Simulation summary

compound	space group	case	functional	volume [Å³/atom]	lab value
tungsten	P6/mmm	-	AM05	16.0	W (Im-3m): volume = 15.85 Å³/atom (diffraction)
ScGaAl2N4	Cmmm	-1.5% [100] uniaxial strain	PBEsol	9.3	-